Calculated properties

r2SCAN predicts that Rb2Mg3NbF12 in R-3m has an energy above hull of 59 meV/atom, a cohesive energy of 4.81 eV/atom and a density of 3.36 g/cm³.
r2SCAN predicts that YPdZn in C2/m has a unscreened plasma energy of free electrons of 4.49 eV, a least unscreened plasma energy over polarisations of 3.44 eV, a lowest plasmon of 12.42 eV, a plasmonic quality −ε1/ε2 at 633 nm of 0.88, a sunlight absorbed by an opaque piece of 35 % and a daylight through a 10 nm film of 38 %.
r2SCAN+rVV10 predicts that BaPd2Sb2 in I4/mmm has a net moment of 0.00 μB per atom.
BLYP predicts that V3Nb3Pt2 in R32 (lattice fixed to that of Ta3Nb3Pt2) has a net moment of 0.17 μB per atom.
r2SCAN+rVV10 gives K2Na2ThSe4 in C2/m a hole mass (along b) of 1.0 m_e, a hole mass (at 6° from the normal to the ab plane) of 2.7 m_e and a hole mass (at 6° from a) of 19 m_e.
r2SCAN gives Sc2S3 in R-3c a shear modulus (Hill average) of 38.77 GPa, a Young's modulus (Hill average) of 101.4 GPa, an elastic constant C11 of 133.6 GPa, an elastic constant C12 of 66.22 GPa and an elastic constant C13 of 63.16 GPa.
r2SCAN gives orthorhombic Cu2GeSe3 ((001) in-plane biaxial strain of -1%) a lowest optical phonon at the zone centre (negative if imaginary) of 52.59 cm⁻¹.
PET-MAD-S 1.6 (machine-learned potential) predicts that MgTiO3 in C2/m has a bulk modulus of 116 GPa. Measurements on MgTiO3 (R-3) find a bulk modulus of 161 GPa (single crystal, high-pressure single-crystal X-ray diffraction).
r2SCAN predicts that Hf2Rh3Pt3 in Pmmm has a states at the Fermi level per eV per atom of its element (Hf 5d) of 0.15, a states at the Fermi level per eV per atom of its element (Rh 4d) of 1.00 and a states at the Fermi level per eV per atom of its element (Pt 5d) of 0.58.
HSE06 gives the (11-20) face of YScCu2O4 in P-3m1 (slab thickness = 8.4 Å) a surface energy of 0.96 J/m².
r2SCAN gives La2Al3 in Cmce a nearest neighbours (Al–Al) of 2.70 Å and a nearest neighbours (La–Al) of 3.27 Å.
r2SCAN gives Li3NpAs2 in P-3m1 a net moment of 0.67 μB per atom.
r2SCAN gives HfIr3B4 in P63/m (remark: metallic, and in good metals electrons carry most of the heat) a bulk over shear modulus of 2.50, a longitudinal sound speed of 5.31 km/s, a transverse sound speed of 2.71 km/s, a mean sound speed of 3.04 km/s, a Debye temperature of 408 K and a minimum lattice thermal conductivity of 1.2 W/(m K).
r2SCAN+rVV10 shifted to the HSE06 gap predicts that K9Fe2S7 in P213 has an onset of direct absorption at 10 per μm of 3.87 eV, a direct absorption at 589 nm of 0.00 per μm and an efficiency of an ideal solar cell 0.5 μm thick by direct absorption of 3.3 %.
r2SCAN predicts that ZrRuGa in P-62m has a mean interband ε2 from 800 to 2500 nm of 33.
HSE06 predicts that the (20-1) surface of Ag2In2Se3S in C2 (ending in Se over In, Se and In, from the bulk band edges) has a surface electron affinity of 4.96 eV.
r2SCAN gives LaRhIn in P-62m an energy of formation of -0.81 eV per atom.
HSEsol gives ordered AgInSe0.5Te1.5 in C2 a volume of 31.3 Å³ per atom.
r2SCAN predicts that Ni3B in Pnma (at 600 K) has a frequency below which heat is carried (50%) of 81 cm-1 and a frequency below which heat is carried (90%) of 209 cm-1.
r2SCAN + spin-orbit coupling gives C6H12ClNO3 in P2_1 a valence spin splitting of 0.00 meV and a conduction spin splitting of 0.00 meV.
OFR2 gives YAg7O12 in Im-3 a density of states within about 0.4 eV of the Fermi level of 0.343 states/eV per atom.
r2SCAN predicts that Li2TaN2F in Pmmn has an energy above hull of 26 meV/atom, a cohesive energy of 5.48 eV/atom, a density of 6.88 g/cm³ and a formation energy with spin-orbit coupling of -1.880 eV/atom.
r2SCAN predicts that the (110) surface of In3GaP4 in P-43m (ending in InGaP2 over P, from the bulk band edges) has a surface ionization energy of 5.50 eV.
r2SCAN+rVV10 gives amorphous 37Al2O3-34.2BaO-21.9SiO2-6.8SrO (mol%) (remark: a learned potential made the glass; this method failed its lab check; its conductivities tend to be low) a Allen-Feldman thermal conductivity (600 K) of 0.807 W/(m K).